GaWMoO6 in Pc was studied in r2SCAN+U, where its average QTAIM charge of Ga equals 2.04 e, its average QTAIM charge of W equals 2.91 e, its average QTAIM charge of Mo equals 2.42 e and its average QTAIM charge of O equals -1.23 e.
Within Boltzmann equation in PET-MAD, on a structure that the potential relaxed and DFT didn't, MgGeTeO6 in P42nm (temperature: 300) is found to have a κC/(κP + κC) at 300 K (phonon BTE, ML potential) of 1.34 %, a four-phonon scattering fraction for heat-carrying phonons at 300 K (BTE, MLIP) of 2.5 %, a MLIP-BTE mean free path Λ50 at 50% thermal conductivity accumulation at 300 K of 90.6 nm, an a-axis lattice thermal conductivity at 300 K (BTE, machine-learned potential) of 22.22 W m-1 K-1, a lattice thermal conductivity along the b axis at 300 K from the Boltzmann transport equation with a machine-learning potential of 22.22 W m-1 K-1 and a lattice thermal conductivity along the c axis at 300 K (BTE, MLIP) of 26.37 W m-1 K-1.
Ca8MgCd3As4Te6 in Pm was studied in r2SCAN+rVV10, where its calculated VBM–CBM gap equals 1.42 eV.
Ta6Ca4O19 in I23, cubic was studied in DD-r2SCANH with spin-orbit coupling, where its calculated VBM–CBM gap equals 5.37 eV.
RhIrNb2 in P4/mmm, tetragonal was studied in MS2, where its formation energy from the elements equals -0.50 eV/atom.
Within r2SCAN+rVV10, Bi5Ga2Sr4 in P2/m, monoclinic is found to have a real part of the dielectric function at 633 nm of 0.40 and an imaginary relative permittivity (2nk) at 633 nm of 14.
Within r2SCAN+rVV10 with HSE06 band edges, V_Se in AgYBaSe3 in Cmcm, orthorhombic (site 8f at 0 0.36 0.05) (remark: further charges may be stable) is found to have a number of singly occupied orbitals in the +2 charge state of 0.00, a number of singly occupied orbitals in the +1 charge state of 1 and a number of singly occupied orbitals in the 0 charge state of 0.00.
Within r2SCAN+rVV10, PdPb2Cl6 in P21/c, monoclinic (at 300 K) is found to have a 50% thermal conductivity accumulation frequency at 100 nm grain size of 26 cm^-1 and a 90% thermal conductivity accumulation frequency at 100 nm grain size of 93 cm^-1.
niobium iron antimonide half-Heusler was studied in OFR2, where its lattice constant a equals 5.908 Å. Experimentally, it has a = 5.953 Å (polycrystal, X-ray diffraction).
Within r2SCAN, PtBiF7 in P21/c, monoclinic is found to have an atomic volume of 14.8 Å3/atom.
CrV3Ti2 in R-3m, rhombohedral was studied in r2SCAN, where its R(450 nm) equals 58 %, its R(550 nm) equals 62 %, its R(633 nm) equals 63 % and its R(650 nm) equals 63 %.
TlFrI2 in R-3m, rhombohedral was studied in HSE06, where its calculated lowest direct bandgap equals 3.86 eV, its calculated band-gap energy (incl. SOC) equals 3.34 eV and its calculated smallest same-k valence-to-conduction gap with SOC equals 3.46 eV.
Within r2SCAN+U, a (110)-oriented surface of thortveitite-type nickel diarsenate (terminated by 2 O, with Ni beneath) is found to have a local magnetic moment of the topmost Ni atoms of 1.68 Bohr magnetons.
Within r2SCAN, Bi3W2SbO12 in P1 (remark: signs depend on the cell's orientation) is found to have a piezoelectric charge constant (d21) of -37.8 pC/N, a piezoelectric charge constant (d22) of -51.2 pC/N, a piezoelectric charge constant (d23) of 50.7 pC/N, a piezoelectric charge constant (d24) of -35.4 pC/N, a piezoelectric charge constant (d25) of -9.0 pC/N and a piezoelectric charge constant (d26) of -15.2 pC/N.
Interstitial Cu in Mo2O4(P2O7) in Pnma was studied in r2SCAN with HSE06 band edges (remark: further charges may be stable), where its zero-phonon line for electron capture in charge state +2 equals 2.23 eV, its relaxation energy for electron capture in charge state +2 equals 0.68 eV, its peak emission energy Eem for electron capture at charge +2 (if radiative) equals 1.55 eV and its spectral width of the emission at T = 300 K (e⁻ capture, initial q = +2) equals 0.56 eV.
CdZn3S2Se2 in Amm2 (on the lattice of MgZn3S2Se2) was studied in DD-RSH-CAM, where its calculated lowest direct band-gap energy E_dir equals 2.878 eV.
LaYO3 in R-3 was studied in PBEsol, where its C33 equals 135.7 GPa, its C44 equals 47.02 GPa, its ν (Hill average) equals 0.330, its vL (polycrystal) equals 5.684 km s⁻¹, its vt (polycrystal) equals 2.866 km s⁻¹ and its Debye temperature ΘD from the average sound velocity equals 382.5 K.
C_O (site 3 of 4) in h-yttrium indate (1 in 18) was studied in MACE-MPA-0 (machine-learned potential), where its ΔE_sub equals 8.45 eV.
Within r2SCAN+U, a (111)-oriented surface of MoKCs2F6 in Fm-3m, cubic (terminated by a half-occupied layer of K, with Cs beneath) is found to have a K surface-atom displacement along the outward normal, referenced to the slab center of -0.09 Å.
Al4NP2As in R3m, rhombohedral was studied in HSE06, where its atomic volume equals 18.3 Å3/atom.
GaCu2Y in P63/mmc, hexagonal was studied in r2SCAN, where its ρ × λ (worst axis) equals 16.5 ×10⁻¹⁶ Ω m².
CuNb2Te4 in Pm was studied in r2SCAN+rVV10, where its atomic volume equals 24.5 Å3/atom.
Within r2SCAN+rVV10, SnTeSe4 in C2/m, monoclinic (at 600 K) is found to have a lattice contribution to the thermal conductivity parallel to a of 0.64 W m-1 K-1, a κL,b of 2.7 W m-1 K-1 and a lattice thermal conductivity along the c axis of 2.5 W m-1 K-1.
Within r2SCAN, TiHfBa2N4 in P4mm, tetragonal (at 600 K) is found to have a lattice contribution to the thermal conductivity parallel to a of 3.8 W m-1 K-1, a κL,b of 3.8 W m-1 K-1 and a lattice thermal conductivity along the c axis of 2.4 W m-1 K-1.